Simulation summary

r²SCAN+D3(BJ) run on Y5PdCu4 (P4/mmm) finished: mean atomic volume = 20.5 Å^3/atom
DFT-r2SCAN run on Ba2PtZn (Amm2) finished: mean atomic volume = 32.9 Å^3/atom
DFT-r2SCAN run on CrFe2AlC (P4/mmm) finished: mean atomic volume = 11.2 Å^3/atom
r²SCAN+rVV10 run on In3Sn (Pm-3m) finished: mean atomic volume = 26.0 Å^3/atom
PET-OMat-S (machine-learned potential) run on germanium-I finished: mean atomic volume = 24.0 Å^3/atom [experiment: volume 22.63 Å³/atom (diffraction)]
DFT-r2SCAN run on ThPt2Ge2 (P4/nmm) finished: mean atomic volume = 19.1 Å^3/atom
PET-OMATPES (a learned potential that was trained on r²SCAN), at its own relaxed structure and not DFT's run on HfAu2 (I4/mmm) finished: mean atomic volume = 18.3 Å^3/atom
DFT-r2SCAN run on MnCoRhSi (P4/nmm) finished: mean atomic volume = 12.1 Å^3/atom
r²SCAN+rVV10 run on InSn2Se3 (Immm) finished: mean atomic volume = 26.2 Å^3/atom
rev-vdW-DF2 run on Ti3S4Te2 (P-3m1), -0.75% biaxial strain in the (0001) plane finished: mean atomic volume = 21.2 Å^3/atom
DFT-PBEsol run on V3Ag4 (P6/mmm) finished: mean atomic volume = 15.1 Å^3/atom
r²SCANh run on Heusler LiPd2Ge finished: mean atomic volume = 13.6 Å^3/atom